Compound & Symmetry & Theory & Remark & Result \\
\hline
GaTaTe$_4$ & Cmc2$_1$, orthorhombic & HSE06+D3 & - & calculated energy gap 0.00 eV \\
Cs$_4$CuO$_4$ & C2/m, monoclinic & r2SCAN+rVV10 & - & formation energy per atom -1.17 eV per atom \\
Cs3CaCl5 & I4/mcm & a hybrid's calculation of manganese's light (HSE06 ΔSCF on r2SCAN+U's structure, scaled to measurement) & - & Mn²⁺ photoluminescence (PL) energy 2.27 eV \\
cubic perovskite potassium magnesium chloride & - & r2SCAN0 & - & average volume per atom 24.3 Å^3/atom \\
Ca$_2$SiSe$_4$ & Fd-3m, cubic & r2SCAN+rVV10 & - & density 3.91 g cm⁻³; energy relative to the most stable decomposition products 181 meV/atom; E$_{coh}$ per atom 4.23 eV per atom \\
MoP$_2$O$_7$ & C2, monoclinic & r2SCAN+U & - & density 3.71 g cm⁻³; energy relative to the most stable decomposition products 20 meV/atom \\
LaYRu$_4$Si$_4$ & Cmmm, orthorhombic & PET-OMAD-S (machine-learned potential) & - & G$_{VRH}$ 69.70 GPa; Young's modulus (Voigt–Reuss–Hill average) 179.0 GPa; largest normal-mode wavenumber at the simulation cell's Brillouin-zone center 388.5 1/cm; energy relative to the composition-weighted average of LaRu$_2$Si$_2$ and YRu$_2$Si$_2$ in their I4/mmm forms 5.693 meV/atom; Hill-averaged Poisson ratio 0.284; polycrystalline longitudinal sound velocity 5.598 km/s \\
BaSrZr2O6 & I-42m & hybrid DFT (HSE06) & - & formation energy per atom -3.41 eV per atom \\
EuCrN$_3$ & Pm-3m, cubic & DFT (PBE) & - & density 7.50 g cm⁻³; energy relative to the most stable decomposition products 335 meV/atom; E$_{coh}$ per atom 4.77 eV per atom; DOS at E$_F$ 0.69 per eV per atom \\
TiSb$_2$ (titanium diantimonide) & I4/mcm, tetragonal & DFT (r2SCAN) & doubtful & average DOS within approximately ±0.2 eV of the Fermi level 0.226 states/eV per atom \\
Li$_3$As (lithium arsenide) & Fm-3m, cubic & revPBE+D3(BJ)+SOC & - & hole effective mass m$_h$* harmonically averaged over directions 0.328 mₑ \\
Cs$_3$BaMg$_2$Bi$_3$ & Pmmn, orthorhombic & hybrid DFT (HSE06) & - & calculated minimum direct energy gap 1.06 eV \\